Computed values

At the PET-OMat-S (machine-learned potential) level, orthorhombic Ge2AsP (No. 39) ((4,4) superlattice) shows an average volume per atom of 19.7 Å³/atom.

At the DFT (PBEsol) level, monoclinic copper germanium sulfide (Cu2GeS3) (No. 8) shows an average volume per atom of 18.2 Å³/atom.

At the hybrid DFT (HSE06) level, tetragonal HgMgGe2As4 (No. 82) (under uniaxial strain of +1.2% in the [001] direction) shows an average volume per atom of 25.1 Å³/atom.

According to DFT (PBEsol), tetragonal Zn2Fe5Cr (No. 139) (remark: doubtful) has an average volume per atom of 11.1 Å³/atom.

At the DFT (r2SCAN) level, tetragonal AlAsS4 (No. 82) shows an average volume per atom of 24.2 Å³/atom.

According to DFT (r2SCAN), trigonal Cr8NbTa3 (No. 156) has an average volume per atom of 13.7 Å³/atom.

According to DFT (r2SCAN), rhombohedral Mg9CaBa2 (No. 166) has an average volume per atom of 30.3 Å³/atom.

At the HSE03 level, NbW2Mo8 (C2/m) (-0.8% biaxial strain in the (010) plane) shows an average volume per atom of 15.5 Å³/atom.

At the DFT (LDA) level, Ga5P3As2 (I-4m2) shows an average volume per atom of 20.7 Å³/atom.

At the DFT (PBEsol) level, tetragonal potassium orthovanadate (K3VO4) (No. 121) shows an average volume per atom of 19.8 Å³/atom. In the lab, it shows a volume of 17.82 Å³/atom (diffraction).

According to r2SCAN+rVV10, NaCl-type neodymium antimonide has an average volume per atom of 32.3 Å³/atom. When NdSb (Fm-3m) is measured, the volume is 31.70 Å³/atom (diffraction).

According to hybrid DFT (HSE06), rhombohedral AlPd2La (No. 166) has an average volume per atom of 20.9 Å³/atom.

At the r2SCAN+rVV10 level, A15 Mo3Al (Pm-3n) shows an average volume per atom of 15.1 Å³/atom.

At the r2SCAN+rVV10 level, rhombohedral In4CdMgSe8 (No. 160) shows an average volume per atom of 25.9 Å³/atom.

At the PET-OMat-S (machine-learned potential) level, orthorhombic V2TiHfN4 (No. 25) (under uniaxial strain of +1.6% in the [001] direction) shows an average volume per atom of 10.0 Å³/atom.

At the r2SCAN+U+rVV10 level, SrAgMnCl6 (P-31c) shows an average volume per atom of 24.7 Å³/atom.

At the DFT (r2SCAN) level, trigonal CdCm6Si2S14 (No. 143) shows an average volume per atom of 22.0 Å³/atom.

According to DFT (r2SCAN), rhombohedral Mo3Pb2O8 (No. 160) has an average volume per atom of 14.8 Å³/atom.

At the DFT (r2SCAN) level, hexagonal BaBe2BO3F3 (No. 173) shows an average volume per atom of 11.8 Å³/atom. When BaBe2BO3F3 (P63) is measured, the volume is 11.75 Å³/atom (153 K, diffraction).

According to DFT (r2SCAN), HfI2Br (C2/m) has an average volume per atom of 36.7 Å³/atom.

According to DFT (r2SCAN), Sr2DyNbO6 (P21/c) has an average volume per atom of 14.1 Å³/atom.

At the DFT (r2SCAN) level, langasite-type BTGS shows an average volume per atom of 14.3 Å³/atom. Experimentally, it has a volume of 14.17 Å³/atom (298 K, diffraction).

At the DFT (r2SCAN) level, rutile-type palladium(II) fluoride shows an average volume per atom of 14.0 Å³/atom. Measurements on it find a volume of 13.87 Å³/atom (diffraction).

At the DFT (r2SCAN) level, Ag4InF7 (P-1) shows an average volume per atom of 14.4 Å³/atom.

According to r2SCAN+rVV10, triclinic TiZnSb2O6 (No. 2) has an average volume per atom of 13.5 Å³/atom.

At the DFT (PBEsol) level, trigonal BiSrAsO6 (No. 149) shows an average volume per atom of 14.3 Å³/atom.

At the DFT (r2SCAN) level, monoclinic GaAgBa3 (No. 12) shows an average volume per atom of 43.2 Å³/atom.

According to DFT (r2SCAN), cubic ReTmSr2O6 (No. 225) has an average volume per atom of 13.8 Å³/atom.

At the AM05 level, orthorhombic Sn2Pd (No. 58) shows an average volume per atom of 22.0 Å³/atom. Experiment gives Sn2Pd (I41/acd) a volume of 21.37 Å³/atom (diffraction).

At the PET-MAD-S 1.6 (machine-learned potential) level, rhombohedral InLi2RbCl6 (No. 148) shows an average volume per atom of 27.8 Å³/atom.

At the DFT (PBEsol) level, orthorhombic Pb4S3Se (No. 47) shows an average volume per atom of 26.4 Å³/atom.

According to SevenNet-l3i5+D3(BJ) (machine-learned potential), Sn3Ge2S5Se5 (Cm) has an average volume per atom of 23.2 Å³/atom.